I4/mmm In(101) on P42/mnm TaO2(100) by r2SCAN+rVV10 -> work of separation 0.393 J/m², d_min (film–substrate) 2.39 Å, work function of In minus that of TaO2 -0.391 eV
tetragonal PaYGe2O8 (#119) by r2SCAN shifted to the HSE06 gap + spin-orbit coupling -> direct-transition absorption onset at α = 1 × 10⁴ cm⁻¹ 4.72 eV, calculated energy difference ΔE (absorption onset minus band gap) 0.04 eV, direct-transition absorption onset at α = 10 × 10⁴ cm⁻¹ 4.88 eV, absorption coefficient at 589 nm from direct transitions 0.00 per μm, ideal PCE at 0.5 μm absorber thickness (direct transitions only) 0.0 %
PbSe(100) on top of InGaSb2(100) [zincblende (110)] by r2SCAN+rVV10 -> work of separation 0.51 J/m², d_min (film–substrate) 2.78 Å
triclinic Pb12Cs12B12Se37 (#1) by r2SCAN+rVV10 -> calculated energy band gap 2.24 eV
LaRhP (I41md) by r²SCAN -> Re(ε) at 633 nm 7.3, dielectric loss factor ε″ at 633 nm wavelength 20
tetragonal Pd2LaSi2 (#139) by r²SCAN -> one-dimensional rms displacement of La atoms at 298 K 0.074 Å, one-dimensional rms displacement of Pd atoms at 298 K 0.090 Å, one-dimensional rms displacement of Si atoms at 298 K 0.081 Å
tetragonal Sn4GaPt3Y2 (#115) by r²SCAN -> reflectance at 450 nm 51 %, reflectance at 550 nm 53 %, reflectance at 633 nm 52 %, reflectance at 650 nm 52 %
orthorhombic VCa2O4Cl (#57), antisite vanadium on the calcium sublattice, 4d site at (0.36, 0.53, 0.25) by r2SCAN with HSE06 band edges -> trap depth E_c − E_t (3+/2+) 4.59 eV, trap level E_t − E_v (2+/+) 1.38 eV, trap depth E_c − E_t (2+/+) 3.55 eV, trap level E_t − E_v (+/0) 2.86 eV, trap depth E_c − E_t (+/0) 2.07 eV
tetragonal Pt12NbY3 (#123) by r²SCAN -> Re(ε) at 633 nm 16, dielectric loss factor ε″ at 633 nm wavelength 37
cubic Ga2Mg6N (#225) by optPBE-vdW -> calculated energy band gap 0.00 eV
tetragonal Nb4TiBa3O15 (#100) by HSE -> calculated energy band gap 3.83 eV
trigonal ordered Zn0.5Cd0.5Se (#156), 4/4 superlattice by r²SCAN -> volumetric mass density 5.418 g cm⁻³, average nearest-neighbor distance 2.529 Å, cell length a 4.152 Å, cell parameter along the c axis 27.57 Å, mean Cd–neighbor distance (4 nearest neighbors) 2.620 Å, mean Zn–neighbor distance (4 nearest neighbors) 2.499 Å
Ti6Si2BC (C2/m), -1% biaxial strain in the (001) plane by r²SCAN -> density of states within about 0.2 eV of the Fermi energy 0.609 states/eV per atom, strain energy per atom 2.775 meV per atom, average in-plane stress (tensile positive) -3.222 GPa
In0.125Al0.6875Ga0.1875As/In0.3125Al0.6875P on In0.3125Al0.6875P(110) by HSE06 + spin-orbit coupling -> band offset CBM(In0.3125Al0.6875P) − CBM(In0.125Al0.6875Ga0.1875As) -0.073 eV, band offset VBM(In0.125Al0.6875Ga0.1875As) − VBM(In0.3125Al0.6875P) 0.635 eV, calculated band gap E_g of In0.125Al0.6875Ga0.1875As 1.633 eV, calculated band gap E_g of In0.3125Al0.6875P 2.196 eV
Chevrel-phase Mo6AgSe8 by r²SCAN -> C_abs/V of a small sphere in water (400–700 nm) 8.0 μm²/μm³, C_abs/V of a small sphere in water (700–1350 nm) 3.0 μm²/μm³
monoclinic bismuth vanadium tetraoxide (BiVO4) (#15) by r²SCAN -> zz component of the Bi electric-field-gradient tensor in its principal axis system -25.8 ×10²¹ V/m², EFG asymmetry parameter η at the Bi site 0.95, Bi quadrupolar coupling magnitude 263 MHz, highest ν_NQR(Bi) 40.5 MHz, zz component of the V electric-field-gradient tensor in its principal axis system -2.25 ×10²¹ V/m², EFG asymmetry parameter η at the V site 0.66 [lab value: field gradient asymmetry 0.38 (for V, by solid-state ⁵¹V NMR, on a polycrystal)]